First-principles data

- BiGa2O2(AsO4) (space group C2/c), mobile electrons: r2SCAN with spin–orbit coupling maximum S²σ/τ at 300 K 3.3 ×10¹⁰ W/(m K² s), maximum S²σ/τ at 600 K 8.8 ×10¹⁰ W/(m K² s), maximum S²σ/τ at 900 K 15 ×10¹⁰ W/(m K² s)
- ZnP2 (space group Pna21), at 20 GPa: DFT-LDA calculated smallest valence-to-conduction band gap at the same k-point 1.652 eV [experimental value: ZnP2 (P41212) at ambient pressure: smallest direct gap = 2.46 eV (optical spectra)]